DFT results

Q: What does r2SCAN+rVV10 give for orthorhombic Ba3Sb (barium antimonide) in Pnma, #62 (remark: metallic, and in good metals electrons carry most of the heat)?
A: The K/μ is 1.63, the v_l is 2.53 km s⁻¹, the shear sound velocity is 1.47 km s⁻¹, the mean sound velocity v_m is 1.63 km s⁻¹, the Θ_D is 133 K and the minimum lattice thermal conductivity is 0.23 W/m-K.

Task: estimate the r2SCAN result for monoclinic intermetallic Zr2CoSn2 in C2/m, #12 (remark: metallic, and in good metals electrons carry most of the heat).
Answer: K/μ 1.96, v_l 4.92 km s⁻¹, shear sound velocity 2.71 km s⁻¹, mean sound velocity v_m 3.02 km s⁻¹, Θ_D 330 K and minimum lattice thermal conductivity 0.78 W/m-K

Task: estimate the r2SCAN result for orthorhombic intermetallic YbNiIn2 in Cmcm, #63 (remark: metallic, and in good metals electrons carry most of the heat).
Answer: K/μ 2.16, v_l 3.59 km s⁻¹, shear sound velocity 1.92 km s⁻¹, mean sound velocity v_m 2.15 km s⁻¹, Θ_D 233 K and minimum lattice thermal conductivity 0.55 W/m-K

Q: What does r2SCAN give for orthorhombic BiMg2VO6 (bismuth magnesium vanadium oxide) in Pnma, #62?
A: The K/μ is 2.02, the v_l is 5.33 km s⁻¹, the shear sound velocity is 2.91 km s⁻¹, the mean sound velocity v_m is 3.24 km s⁻¹, the Θ_D is 409 K and the minimum lattice thermal conductivity is 1.1 W/m-K.

Q: What does r2SCAN give for half-Heusler TiRhSb?
A: The K/μ is 2.50, the v_l is 5.46 km s⁻¹, the shear sound velocity is 2.79 km s⁻¹, the mean sound velocity v_m is 3.13 km s⁻¹, the Θ_D is 349 K and the minimum lattice thermal conductivity is 0.86 W/m-K.

Q: What does r2SCAN give for rhombohedral CaPtAl4Ge2 (calcium platinum aluminum germanide) in R-3m, #166 (remark: metallic, and in good metals electrons carry most of the heat)?
A: The K/μ is 1.96, the v_l is 5.10 km s⁻¹, the shear sound velocity is 2.81 km s⁻¹, the mean sound velocity v_m is 3.13 km s⁻¹, the Θ_D is 344 K and the minimum lattice thermal conductivity is 0.81 W/m-K.

Task: estimate the r2SCAN result for cubic Ba4ZnNb3O12 (barium zinc niobium oxide) in Im-3m, #229 (remark: metallic, and in good metals electrons carry most of the heat).
Answer: K/μ 2.13, v_l 6.36 km s⁻¹, shear sound velocity 3.42 km s⁻¹, mean sound velocity v_m 3.82 km s⁻¹, Θ_D 474 K and minimum lattice thermal conductivity 1.3 W/m-K

Task: estimate the r2SCAN result for β-MgAgSb (remark: metallic, and in good metals electrons carry most of the heat).
Answer: K/μ 3.46, v_l 3.67 km s⁻¹, shear sound velocity 1.68 km s⁻¹, mean sound velocity v_m 1.89 km s⁻¹, Θ_D 200 K and minimum lattice thermal conductivity 0.50 W/m-K
When MgAgSb (I-4c2) is measured, the transverse speed of sound is 1.715 km/s. When MgAgSb (phase not stated) is measured, the longitudinal speed of sound is 3708 m/s (polycrystal).

Q: What does r2SCAN give for orthorhombic intermetallic FeRh4Ir in Pmmm, #47 (remark: metallic, and in good metals electrons carry most of the heat)?
A: The K/μ is 2.14, the v_l is 5.68 km s⁻¹, the shear sound velocity is 3.05 km s⁻¹, the mean sound velocity v_m is 3.41 km s⁻¹, the Θ_D is 424 K and the minimum lattice thermal conductivity is 1.1 W/m-K.

Q: What does r2SCAN+U give for monoclinic FeH2P3O10 in P2_1/c, #14?
A: The K/μ is 1.22, the v_l is 5.04 km s⁻¹, the shear sound velocity is 3.15 km s⁻¹, the mean sound velocity v_m is 3.47 km s⁻¹, the Θ_D is 456 K and the minimum lattice thermal conductivity is 1.2 W/m-K.

Task: estimate the r2SCAN result for Sc6MgAl5 in Cmmm (remark: metallic, and in good metals electrons carry most of the heat).
Answer: K/μ 1.60, v_l 6.84 km s⁻¹, shear sound velocity 4.00 km s⁻¹, mean sound velocity v_m 4.43 km s⁻¹, Θ_D 489 K and minimum lattice thermal conductivity 1.1 W/m-K

Q: What does r2SCAN give for rhombohedral Ba2PdAu6Si (barium palladium gold silicide) in R-3m, #166 (remark: metallic, and in good metals electrons carry most of the heat)?
A: The K/μ is 3.88, the v_l is 3.11 km s⁻¹, the shear sound velocity is 1.36 km s⁻¹, the mean sound velocity v_m is 1.54 km s⁻¹, the Θ_D is 159 K and the minimum lattice thermal conductivity is 0.39 W/m-K.